{"compound": "YSiH", "space_group": "Cmcm", "method": "r²SCAN, harmonic", "ratio of the lowest phonon gap's upper edge to its lower (1 if there is no gap) by r2SCAN": 1.04, "zero-point energy by r2SCAN [meV per atom]": 83.7, "vibrational entropy at 298 K by r2SCAN [J/(mol K)]": 57.0}
{"compound": "ScNi2Cd", "space_group": "Fm-3m", "method": "PBEsol+DMFT", "electronic heat capacity coefficient γ [mJ/(mol K²)]": 8.048}
{"compound": "BaNb₇O₉", "space_group": "#123", "method": "r2SCAN", "volume at 300 K [Å³/atom]": 13.03, "density at 300 K [g/cm³]": 6.98, "static bulk modulus [GPa]": 214, "bulk modulus at 0 K [GPa]": 209, "bulk modulus at 300 K [GPa]": 206, "heat capacity at constant pressure at 300 K [J/(mol K)]": 348, "experimental value": "volume 12.86 Å³/atom (diffraction)"}
{"compound": "V₂CrC₆", "space_group": "#191", "system": "at the lattice parameters of V₂CrB₆", "method": "PBEsol+DMFT", "electronic heat capacity coefficient γ [mJ/(mol K²)]": 27.864}
{"compound": "PTeO5", "space_group": "Pnma", "method": "r2SCAN", "energy above hull [meV/atom]": 67, "cohesive energy [eV/atom]": 4.40, "states at Fermi level [per eV per atom]": 0.09, "unenhanced Sommerfeld coefficient [mJ/(mol K²)]": 1.47, "density [g/cm³]": 4.35, "formation energy with spin-orbit coupling [eV/atom]": -1.551}
{"compound": "Ti3Ni3N", "space_group": "Fd-3m", "method": "r2SCAN", "energy above hull [meV/atom]": 33, "cohesive energy [eV/atom]": 5.55, "states at Fermi level [per eV per atom]": 0.59, "unenhanced Sommerfeld coefficient [mJ/(mol K²)]": 9.66, "density [g/cm³]": 6.74}
{"compound": "HfNbMo₁₄", "space_group": "#65", "method": "r2SCAN", "energy above hull [meV/atom]": 17, "cohesive energy [eV/atom]": 5.77, "states at Fermi level [per eV per atom]": 0.50, "unenhanced Sommerfeld coefficient [mJ/(mol K²)]": 19.0, "density [g/cm³]": 10.44, "formation energy with spin-orbit coupling [eV/atom]": -0.040}
{"compound": "La₂NiGa₇", "space_group": "#109", "method": "r2SCAN", "energy above hull [meV/atom]": 0.0, "cohesive energy [eV/atom]": 3.90, "states at Fermi level [per eV per atom]": 0.25, "unenhanced Sommerfeld coefficient [mJ/(mol K²)]": 5.8, "density [g/cm³]": 7.04}
{"compound": "MgLaAuP₂", "space_group": "#156", "method": "r2SCAN", "lowest optical phonon at the zone centre (negative if imaginary) [cm⁻¹]": 64.48, "mean linear thermal expansion coefficient at 300 K [10⁻⁶/K]": 14.28, "thermal expansion coefficient across the c axis at 300 K [10⁻⁶/K]": 13.86, "thermal expansion coefficient along the c axis at 300 K [10⁻⁶/K]": 15.12, "mean Grüneisen parameter at 300 K": 1.916, "heat capacity at constant pressure at 300 K [J/(mol K)]": 118.35}
{"compound": "TiPtGe", "space_group": "#11", "system": "at the lattice parameters of VPtGe", "method": "PBEsol+DMFT", "electronic heat capacity coefficient γ [mJ/(mol K²)]": 4.953}
{"compound": "Fe₅AlSi₄", "space_group": "#123", "method": "r2SCAN", "energy above hull [meV/atom]": 18, "cohesive energy [eV/atom]": 4.84, "states at Fermi level [per eV per atom]": 0.19, "unenhanced Sommerfeld coefficient [mJ/(mol K²)]": 4.5, "density [g/cm³]": 6.71}
{"compound": "YMg₂Au₄Ga", "space_group": "#166", "method": "r2SCAN", "energy above hull [meV/atom]": 99, "cohesive energy [eV/atom]": 3.60, "states at Fermi level [per eV per atom]": 0.34, "unenhanced Sommerfeld coefficient [mJ/(mol K²)]": 6.32, "density [g/cm³]": 10.81, "formation energy with spin-orbit coupling [eV/atom]": -0.597}
{"compound": "NbO2", "space_group": "I41/amd", "method": "PBEsol+DMFT", "electronic heat capacity coefficient γ [mJ/(mol K²)]": 2.073}
{"compound": "Y₂Cr₂C₃", "space_group": "#12", "system": "(010) slab, 6.7 Å thick layer", "method": "PBEsol+DMFT", "electronic heat capacity coefficient γ [mJ/(mol K²)]": 15.267}
{"compound": "VMnIrAl", "space_group": "F-43m", "method": "r2SCAN", "energy above hull [meV/atom]": 51, "cohesive energy [eV/atom]": 5.23, "states at Fermi level [per eV per atom]": 0.11, "unenhanced Sommerfeld coefficient [mJ/(mol K²)]": 1.04, "density [g/cm³]": 10.63, "formation energy with spin-orbit coupling [eV/atom]": -0.578}
{"compound": "V₁₂Rh₃Ga", "space_group": "#47", "method": "r2SCAN", "energy above hull [meV/atom]": 5, "cohesive energy [eV/atom]": 5.04, "states at Fermi level [per eV per atom]": 0.70, "unenhanced Sommerfeld coefficient [mJ/(mol K²)]": 26.2, "density [g/cm³]": 7.69}
{"compound": "Tl3InV2F9", "space_group": "C2/m", "method": "r²SCAN+U", "energy above hull [meV/atom]": 64, "states at Fermi level [per eV per atom]": 0.17, "unenhanced Sommerfeld coefficient [mJ/(mol K²)]": 6.1, "density [g/cm³]": 6.64, "formation energy with spin-orbit coupling [eV/atom]": -2.421}
{"compound": "Y2ScNi9", "space_group": "R-3m", "method": "PBEsol+DMFT", "electronic heat capacity coefficient γ [mJ/(mol K²)]": 44.53}
{"compound": "Cs₄PaO₂(CO₃)₃", "space_group": "#15", "method": "r2SCAN", "vibrational entropy (50 K) [J/(mol K)]": 104, "vibrational entropy (100 K) [J/(mol K)]": 238, "vibrational entropy (200 K) [J/(mol K)]": 424, "vibrational entropy (298 K) [J/(mol K)]": 553, "vibrational entropy (600 K) [J/(mol K)]": 817, "vibrational entropy (1000 K) [J/(mol K)]": 1037}
{"compound": "CePtSn", "space_group": "#189", "method": "r2SCAN", "energy above hull [meV/atom]": 0.0, "cohesive energy [eV/atom]": 5.42, "states at Fermi level [per eV per atom]": 0.32, "unenhanced Sommerfeld coefficient [mJ/(mol K²)]": 2.25, "density [g/cm³]": 10.81, "formation energy with spin-orbit coupling [eV/atom]": -1.098}
{"compound": "NaLi₂In₆", "space_group": "#71", "method": "r2SCAN", "energy above hull [meV/atom]": 19, "cohesive energy [eV/atom]": 2.32, "states at Fermi level [per eV per atom]": 0.25, "unenhanced Sommerfeld coefficient [mJ/(mol K²)]": 5.22, "density [g/cm³]": 5.58}
{"compound": "Y₂InPb₃", "space_group": "#65", "method": "r2SCAN", "energy above hull [meV/atom]": 10, "cohesive energy [eV/atom]": 3.71, "states at Fermi level [per eV per atom]": 0.45, "unenhanced Sommerfeld coefficient [mJ/(mol K²)]": 6.30, "density [g/cm³]": 9.19, "formation energy with spin-orbit coupling [eV/atom]": -0.542}
{"compound": "SmIr₂B₂", "space_group": "#70", "method": "r2SCAN", "remark": "4f levels left out", "energy above hull [meV/atom]": 0.0, "states at Fermi level [per eV per atom]": 0.40, "unenhanced Sommerfeld coefficient [mJ/(mol K²)]": 4.75, "density [g/cm³]": 12.48, "formation energy with spin-orbit coupling [eV/atom]": -0.835}
{"compound": "CaIrGaSn", "space_group": "#12", "method": "r2SCAN", "energy above hull [meV/atom]": 17, "cohesive energy [eV/atom]": 4.47, "states at Fermi level [per eV per atom]": 0.41, "unenhanced Sommerfeld coefficient [mJ/(mol K²)]": 3.88, "density [g/cm³]": 8.38, "formation energy with spin-orbit coupling [eV/atom]": -0.636}